DFT results

According to r²SCAN, Sc6Co2Bi [Immm] has a V/N of 20.7 A^3/atom.
At the r2SCAN+rVV10 level, monoclinic RbZrS₂F [P2₁/m] shows a V/N of 24.4 A^3/atom.
At the SevenNet-0 (machine-learned potential) level, tetragonal Au₂Sn [I4/mcm] shows a V/N of 21.9 A^3/atom.
According to r²SCAN, Mg2LaPd [Cmcm] has a V/N of 23.8 A^3/atom.
According to TPSS, rhombohedral Al₆Si₅ [R-3c] (uniaxial strain ε = -1% along [0001]) has a V/N of 19.1 A^3/atom.
Experiment gives C7H15ClN2O4 (P1) a volume of 8.63 Å³/atom (293 K, diffraction). According to r2SCAN+rVV10, triclinic C₇H₁₅ClN₂O₄ [P1] has a V/N of 8.1 A^3/atom.
In experiments on Sr2CoWO6 (P21/c), the volume is 12.39 Å³/atom (diffraction). According to GGA-PBEsol, double perovskite strontium cobalt tungstate [I4/m] (remark: not the ground state) has a V/N of 12.1 A^3/atom.
According to r²SCAN, tetragonal Sr₂Y₂CP₂ [P4/nmm] has a V/N of 28.7 A^3/atom.
At the GGA-PBEsol level, tetragonal SiGa [I-4m2] shows a V/N of 16.8 A^3/atom.
According to PET-OMat-S (machine-learned potential), monoclinic K₆Na₆BiSb₃ [Cm] has a V/N of 37.1 A^3/atom.
According to r2SCAN+rVV10, monoclinic Ge₂SeTe [P2₁/m] has a V/N of 25.7 A^3/atom.
According to MACE-MPA-0 (machine-learned potential), rhombohedral Pb₄ZnS₃Se₂ [R3m] has a V/N of 26.7 A^3/atom.
According to MACE-MPA-0 (machine-learned potential), orthorhombic Ru₃Al₂Si [Cmmm] (biaxial ε∥ = +3%, (100) plane) has a V/N of 13.8 A^3/atom.
At the HSE06 level, rhombohedral Co₂NiGe₂ [R3m] (uniaxial strain ε = -1.6% along [11-20]) shows a V/N of 11.6 A^3/atom.
According to r²SCAN, rhombohedral Rb₂TiTeO₆ [R3] has a V/N of 15.9 A^3/atom.
According to r²SCAN, monoclinic Sr₂EuMoO₆ [P2₁/c] has a V/N of 14.4 A^3/atom.
According to r²SCAN, rhombohedral Lu₂(SO₄)₃ [R-3c] has a V/N of 16.4 A^3/atom.
At the r²SCAN level, triclinic K₃Na₂AlGe₂S₈ [P1] shows a V/N of 27.9 A^3/atom.
Measurements on Rb2PbO3 (Cmc21) find a volume of 20.34 Å³/atom (diffraction). According to r2SCAN+rVV10, Rb2PbO3 [Cmc21] has a V/N of 20.0 A^3/atom.
According to LDA, Ga5P4Sb [Imm2] has a V/N of 21.1 A^3/atom.
Measurements on K2EuSiSe5 (P21/c) find a volume of 28.44 Å³/atom (171 K, diffraction). At the r2SCAN0 level, monoclinic K₂EuSiSe₅ [P2₁/c] shows a V/N of 28.9 A^3/atom.
According to r2SCAN+U, rhombohedral SrBiMnFeO₆ [R3] has a V/N of 11.7 A^3/atom.
According to CHGNet 0.3.0 (machine-learned potential), monoclinic B₆As₅Sb [Cm] (biaxial ε∥ = +1%, (001) plane) has a V/N of 15.0 A^3/atom.
When Na3FeO3 (P21/c) is measured, the volume is 13.73 Å³/atom (diffraction). According to r2SCAN+U, Na3FeO3 [P21/c] has a V/N of 13.5 A^3/atom.
According to r²SCAN, monoclinic RuAsSe [P2₁/c] has a V/N of 17.7 A^3/atom.
At the r²SCAN level, tetragonal YTiZn₂ [P4/mmm] shows a V/N of 18.8 A^3/atom.
At the r2SCAN+rVV10 level, monoclinic Ba₄AgAu [C2/c] shows a V/N of 48.8 A^3/atom.
In the lab, LaCuSe2 (P21/c) shows a volume of 23.06 Å³/atom (diffraction). At the r²SCAN level, LaCuSe2 [P3m1] shows a V/N of 25.6 A^3/atom.
At the r²SCAN level, rhombohedral Fe₅AlSi₄ [R-3m] shows a V/N of 10.3 A^3/atom.
At the r²SCAN level, Ba2CaNbO6 [C2/m] (-1.5% uniaxial strain along [100]) shows a V/N of 15.3 A^3/atom.
According to r2SCAN+rVV10, rhombohedral TaTiCN [R3m] has a V/N of 10.3 A^3/atom.
At the GGA-PBEsol level, monoclinic AlB₅P₅As [Pm] (uniaxial strain ε = +2% along [010]) shows a V/N of 13.3 A^3/atom.